Computed values

crystal & symmetry & case & method & remark & result & experimental value \\
\hline
antifluorite Li$_2$O & - & - & PBEsol & - & a-axis length 4.586 Å; volumetric mass density 2.058 g cm⁻³; mean nearest-neighbor separation 1.986 Å; shortest O–X distance (X in the first shell) 1.986 Å; longest O–X distance (X = first-shell neighbor) 1.986 Å & a = 4.606 Å (neutron scattering), density 2.01 g/cm³ (fluorite, X-ray) \\
zircon-type YAsO4 & I41/amd & - & PBE & - & average volume per atom 13.5 A^3/atom & volume 12.40 Å³/atom (diffraction) \\
ScTaO3F2 & Pba2 & - & r²SCAN & - & volumetric mass density 5.67 g cm⁻³; energy relative to competing phases 33 meV/atom; cohesive energy of the solid 6.79 eV atom⁻¹ & - \\
SrSiH2 & Pnma & - & r²SCAN & - & E$_{form}$ -0.44 eV atom⁻¹ & - \\
LaCrTeO6 & P-31c & - & r²SCAN & - & volumetric mass density 5.71 g cm⁻³; energy relative to competing phases -32 meV/atom; cohesive energy of the solid 5.32 eV atom⁻¹ & - \\
AlBN$_2$ & P3m1, trigonal & -1.5% strain applied along the [1-100] axis & PBEsol & - & mean lateral strain ε$_{lat}$ 0.351 % & - \\
TaWB$_3$ & Cmcm, orthorhombic & - & r²SCAN & - & average volume per atom 9.6 A^3/atom & - \\
TiVF$_6$ & P312, trigonal & transition: Curie & r2SCAN linear response, mean field & - & linear-response mean-field estimate of the Curie point 111 K & - \\
CuBe$_2$BS$_4$ & Pmn2$_1$, orthorhombic & temperature: 300, carriers: holes, doping: 19 & r²SCAN & - & hole drift mobility along the second-best axis at T = 300 K from AMSET 55 cm2/V·s; POP share of the total hole scattering rate at 300 K (pure crystal) 82 %; inverse hole lifetime due to polar phonons in the impurity-free crystal at 300 K 14.9 per ps; μ$_h$ (p = 10¹⁹ cm⁻³, 300 K, AMSET) 17 cm2/V·s; p-type conductivity at p = 10¹⁹ cm⁻³ and 300 K (AMSET) 28 S/cm; hole deformation potential 1.9 eV & - \\
LiNaO & P4/nmm, tetragonal & under biaxial strain of -0.8% in the (001) plane & GW (G0W0 from LDA) & - & computed smallest valence-to-conduction band gap at the same k-point 6.035 eV & - \\
Rh$_6$BiAs$_4$ & P-6m2, hexagonal & - & r²SCAN & - & average volume per atom 15.8 A^3/atom & - \\
TaMoN & R3m, rhombohedral & - & PET-OMat-S (machine-learned potential) & - & lowest q = 0 optical phonon frequency ν$_{opt}$ (minus sign if imaginary) 107.4 1/cm & - \\
NaZnP & P4/nmm, tetragonal & - & r2SCANh & - & average volume per atom 18.6 A^3/atom & - \\
Zr3Pt & Pm-3n & - & r2SCAN+rVV10 & - & total solar absorptance of a smooth, flat surface 33 %; −ε$_1$/ε$_2$ at 633 nm 0.27; power reflection coefficient at 633 nm 65 %; luminous transmittance in daylight (10 nm film) 15 %; reflectance difference between polarizations at 633 nm 0 points; ⟨ε$_2$^inter⟩ (λ = 800–2500 nm) 52.5 & - \\
MoTiC2 & P-3m1 & - & PBE+SOC & - & average DOS within approximately ±0.2 eV of the Fermi level 0.497 states/eV per atom; ⟨v$_F$⟩ 3.076 10⁵ m/s & - \\
Cs$_3$NiH$_4$F & P4/mmm, tetragonal & - & HSE06 & - & computed band-gap energy 2.17 eV & - \\
(211) CuReO$_4$ surface & I-4, tetragonal & - & r2SCAN+rVV10 & perhaps lowered by a distortion & surface energy σ 0.54 J/m^2 & - \\
Ca$_2$H$_2$ClBr & P4mm, tetragonal & - & HSE06 & - & computed band-gap energy 5.23 eV & - \\
Na$_2$NiPdF$_6$ & Pc, monoclinic & - & r2SCAN+U & - & E$_{form}$ -2.32 eV atom⁻¹ & - \\
AuOBr & P2$_1$/c, monoclinic & element: Br & r2SCAN+D4 with spin-orbit coupling & - & electric field gradient V$_{zz}$ at the Br site 70.68 10²¹ V/m²; EFG asymmetry parameter η at Br 0.14; ⁷⁹Br quadrupolar coupling constant C$_Q$ 527.6 MHz; ν$_{NQR}$(⁷⁹Br) 264.7 MHz & - \\
Sr$_3$GeN & Pm-3m, cubic & - & r²SCAN & - & highest magnetic moment on any atom 0.31 μ_B; saturation magnetisation μ_0M_s 0.04 T; absolute value of the spin polarization at E$_F$ 50 %; ferromagnetic stabilization energy relative to the lowest competing magnetic order 8 meV per magnetic atom & - \\
HfGeO4 & Cmmm & (100) surface, 6.5 Å film & PBE & - & conduction band minimum below the vacuum level 6.54 eV & - \\
TiNb$_3$W$_2$O$_7$ & Pmmm, orthorhombic & - & r²SCAN & - & volumetric mass density 8.94 g cm⁻³; energy relative to competing phases 447 meV/atom; cohesive energy of the solid 6.58 eV atom⁻¹; DOS at E$_F$ 0.43 per eV per atom & - \\
Be$_4$CuMg & F-43m, cubic & - & PBE & - & E$_{form}$ -0.02 eV atom⁻¹ & - \\
Nowotny–Juza LiMgAs & - & under 5 GPa & PBEsol & - & CBM effective mass 0.29 mₑ & - \\
ScAlN2 & R3m & +1% uniaxial strain along [1-100] & r²SCAN & doubtful & m$_h$* (harmonic average over directions) 2.143 mₑ & - \\
InGaAlN3 & Cm & - & PET-OMat-S (machine-learned potential) & - & B$_0$ 156 GPa & - \\
Sc$_2$GaAlO$_6$ & R3, rhombohedral & under biaxial strain of +1.5% in the (0001) plane & HSEsol & - & computed band-gap energy 6.13 eV & - \\
SrPd$_2$Cd & Pnma, orthorhombic & - & r²SCAN & - & volumetric mass density 7.55 g cm⁻³; cohesive energy of the solid 3.29 eV atom⁻¹; DOS at E$_F$ 0.21 per eV per atom & - \\
antiperovskite Ni$_3$CdC & - & - & LDA & - & average DOS within approximately ±0.2 eV of the Fermi level 0.806 states/eV per atom & - \\
delafossite ScCuO$_2$ & R-3m, rhombohedral & under 5 GPa & PBEsol & - & volumetric strain -3.275 % & - \\
Tl$_2$SnCl$_6$ & Fm-3m, cubic & - & HSE06 & - & computed smallest direct gap 3.70 eV & - \\